According to DFT-r2SCAN, cobalt(II) telluride in P6<sub>3</sub>/mmc has a largest local moment of 1.53 μ_B, a μ_0M_s of 0.00 T, an absolute value of the spin polarization at E<sub>F</sub> of 0.00 % and an E(lowest non-FM order) − E(FM) of -9.5 meV per magnetic atom. According to anisotropic Eliashberg theory in r²SCAN, Sc4As3Se in Cmmm has an anisotropic Eliashberg T<sub>c</sub> (r2SCAN, with any spin-orbit correction) of 0.0 K. According to DFT-r2SCAN, Ba5Sb2O10 in Cmc21 has a c-axis hole mass m<sub>h</sub>,c of 24 m_e and a hole effective mass along the a axis of 28 m_e. At the DFT-r2SCAN level, BaAu4As3 in P4/mmm shows an atomic volume of 22 A^3/atom. According to DFT-HSE06, MgCd<sub>3</sub>O<sub>4</sub> in Pmmm (under biaxial strain of +3% in the (001) plane) has a lattice parameter a of 3.339 Å, a length of lattice vector b of 4.766 Å, a c lattice constant of 6.413 Å, a D<sub>calc</sub> of 6.924 g/cm^3, a mean nearest-neighbor separation of 2.281 Å and a minimum first-shell coordination distance d<sub>min</sub> of Cd of 2.294 Å. At the r²SCAN+rVV10 level, Mo (111)/CaCd<sub>2</sub>As<sub>2</sub> (0001) shows a smallest cross-interface atomic separation of 2.57 Å and an interfacial dipole of 0.09 eV. At the r²SCAN with spin–orbit coupling level, strontium thioaluminate in Fddd shows a valence-band spin splitting of 0.00 meV, a valence-band spin-splitting coefficient α of 0.00 eV Å, a spin-splitting energy ΔE (CB) of 0.00 meV and a CB spin-splitting coefficient α of 0.00 eV Å. At the vdW-DF-cx level, hcp iridium (remark: without LO-TO splitting) shows a highest phonon wavenumber at q = 0 (without LO–TO splitting) of 202 1/cm. At the HSE06 with spin–orbit coupling level, Ag<sub>6</sub>SbAsS<sub>6</sub> in R3 shows an intrinsic conductivity normalised by the relaxation time τ at 900 K of 9.6e-05 ×10¹⁸ per Ω m s. According to DFT-PBEsol, Hf<sub>2</sub>PbGeO<sub>8</sub> in Cmm2 has a ΔE<sub>f</sub> of -2.3 eV per atom. At the DFT-r2SCAN level, Y<sub>2</sub>Cu<sub>2</sub>O<sub>5</sub> in Pnma shows an electric field gradient V<sub>zz</sub> at Y of 8.54 ×10²¹ V/m² and an Y quadrupolar asymmetry parameter η<sub>Q</sub> of 0.51. At the DFT-r2SCAN level, Ta3V3Ir2 in R32 shows a magnitude of the V quadrupole coupling constant of 1.01 MHz and a highest pure quadrupole resonance frequency of vanadium of 0.217 MHz. According to r²SCAN with HSE06 band edges, a native nitrogen interstitial (N<sub>i</sub>) in Ba<sub>2</sub>ZnN<sub>2</sub> in I4/mmm (under the most favorable growth conditions for the defect) has a formation energy at the VBM for charge state +1 of 1.55 eV, a formation energy at the VBM for charge state 0 of 2.03 eV and a formation energy at the VBM for charge state -1 of 2.80 eV. According to r²SCAN+rVV10, C13H9I4N in P-1 has a ΔE<sub>f</sub> of 0.0 eV per atom. According to DFT-r2SCAN, BaIrRhCu in R3m has a net magnetization of 0.2 Bohr magnetons per atom. According to DFT-r2SCAN, SrCeN<sub>2</sub> in R-3m has an electron–LO-phonon coupling constant α<sub>e</sub> of 4.51, a Frohlich coupling strength for holes of 1.73, a hole polaron stabilization energy of 109 meV, an effective mass of the hole polaron of 1.5 m_e and an effective longitudinal optical phonon frequency of 61 meV. At the DFT-r2SCAN level, Sr3Ce2PuN6 (strontium cerium plutonium nitride) in C2/m shows a μ_0M_s of 0.23 T. According to DFT-r2SCAN, Cs<sub>2</sub>PbF<sub>5</sub> in Immm has a reflection dip wavelength λ<sub>dip</sub> of 570 nm and a reflectance at the dip of 4 %. At the r²SCAN+rVV10 level, Ba<sub>3</sub>PdAs in P2<sub>1</sub>/c shows a Fermi-level DOS projected onto Ba 5d orbitals (per eV per Ba atom) of 0.41, a Fermi-level DOS projected onto Pd 4d orbitals (per eV per Pd atom) of 0.049, a Fermi-level DOS projected onto As 4s orbitals (per eV per As atom) of 0.013 and a Fermi-level DOS projected onto As 4p orbitals (per eV per As atom) of 0.19. At the DFT-r2SCAN level, Mg<sub>3</sub>Pd<sub>2</sub>Ag<sub>2</sub> in C2/m shows a bare intraband plasma frequency ħω_p of 7.01 eV, a smallest eigenvalue of the unscreened plasma frequency tensor of 6.30 eV, a plasmonic FOM (−Re ε/Im ε) at 633 nm of 3.0, an absorptance averaged over the solar spectrum in the opaque limit of 20 %, a T<sub>lum</sub> (film thickness 10 nm) of 51 % and a width of the hyperbolic region of 0.00 eV. At the PBEsol+D3(BJ) level, Cs<sub>2</sub>Ca<sub>2</sub>AsBi in P4mm shows a calculated bandgap energy of 1.4 eV. At the DFT-r2SCAN level, AgSnGaF<sub>6</sub> in P3 shows a lattice parameter a of 5.592 Å, a D<sub>calc</sub> of 5.527 g/cm^3, a minimum first-shell coordination distance d<sub>min</sub> of Ag of 2.507 Å and a maximum distance from Ag to its first-shell neighbors of 2.558 Å. At the DFT-r2SCAN level, Ti<sub>3</sub>Ni<sub>4</sub>Zn<sub>2</sub> in P-3m1 shows an ε<sub>2</sub>^inter(0.5 eV) of 85, an ε<sub>2</sub>^inter(0.75 eV) of 60, an ε<sub>2</sub>^inter(1 eV) of 41, an ε<sub>2</sub>^inter(1.25 eV) of 32, an ε<sub>2</sub>^inter(1.5 eV) of 21 and an ε<sub>2</sub>^inter(2 eV) of 21. According to HSE06 with spin–orbit coupling, the junction between Ga<sub>0.9375</sub>Al<sub>0.0625</sub>As and MgSe<sub>0.1875</sub>S<sub>0.8125</sub>, strained to In<sub>0.5</sub>Al<sub>0.5</sub>P (110) has a VBO (Ga0.9375Al0.0625As − MgSe0.1875S0.8125) of 2.362 eV, a calculated energy gap of Ga0.9375Al0.0625As of 1.311 eV and a calculated energy gap of MgSe0.1875S0.8125 of 4.111 eV. At the r²SCAN+rVV10 level, KPu3Br8 in Pm-3m shows a calculated band gap with SOC of 0.00 eV. According to DFT-r2SCAN, perovskite HoGaO<sub>3</sub> has an electron–LO-phonon coupling constant α<sub>e</sub> of 1.71, an electron polaron binding energy of 125 meV, an electron-polaron mass m<sub>pol</sub> of 0.60 m_e, a Frohlich coupling strength for holes of 4.32, a hole polaron stabilization energy of 332 meV and an effective longitudinal optical phonon frequency of 72 meV. At the DFT-PBEsol level, MgHg<sub>4</sub>SeTe<sub>4</sub> in Imm2 shows a lowest zone-center optical phonon frequency (negative if imaginary) of 17.26 1/cm. According to r²SCAN with HSE06 band edges, hydrogen in an interstitial position (H<sub>i</sub>) in tritin tetroxide in P4<sub>2</sub>/mbc has a zero-phonon line (ZPL) for hole capture at q = -1 of 1.31 eV, a reorganization energy for hole capture by the q = -1 defect of 0.62 eV, an average phonon energy for hole capture in charge state -1 of 42 meV, a lower limit on the Huang–Rhys factor for hole capture by a center of charge -1 of 14.9, a classical activation energy for non-radiative capture of a hole by the defect with charge -1 of 0.19 eV and a peak emission energy E<sub>em</sub> for hole capture at charge -1 (if radiative) of 0.69 eV. At the r²SCAN+rVV10 with HSE06 band edges level, sulfur on the oxygen site (S<sub>O</sub>) in C<sub>16</sub>H<sub>12</sub>K<sub>2</sub>O<sub>6</sub> in P2<sub>1</sub>/c (defect on 4e at 0.42, 0.24, 0.42, at the chemical potentials of the phases the host would decompose to) (remark: Its formation energy is below zero at every Fermi level, so either the crystal takes up this defect in bulk, or a competing phase that would limit it isn't listed) shows a defect formation energy E^f for a mid-gap Fermi level of -0.30 eV. According to DFT-r2SCAN, ScTi<sub>2</sub>Al in Cmcm has an electric field gradient V<sub>zz</sub> at Sc of -2.05 ×10²¹ V/m², a Sc quadrupolar asymmetry parameter η<sub>Q</sub> of 0.91, a magnitude of the Sc quadrupole coupling constant of 10.9 MHz, a highest pure quadrupole resonance frequency of scandium of 2.13 MHz, an electric field gradient V<sub>zz</sub> at Al of 3.44 ×10²¹ V/m² and an Al quadrupolar asymmetry parameter η<sub>Q</sub> of 0.07. At the DFT-HSE06 level, bismuth niobate in Pnna shows a calculated bandgap energy of 4.3 eV. As measured, BiNbO4 (Pnna) has a band gap of 3.08 eV (powder, diffuse reflectance). At the DFT-r2SCAN level, low-temperature libethenite (copper hydroxyphosphate) shows a root-mean-square displacement of phosphorus atoms along a at 298 K of 0.078 Å, a √⟨u_b²⟩ of P at 298 K of 0.082 Å, a 298 K rms displacement ⟨u_c²⟩^(1/2) of phosphorus atoms of 0.073 Å, a root-mean-square displacement of oxygen atoms along a at 298 K of 0.109 Å, a √⟨u_b²⟩ of O at 298 K of 0.108 Å and a 298 K rms displacement ⟨u_c²⟩^(1/2) of oxygen atoms of 0.104 Å.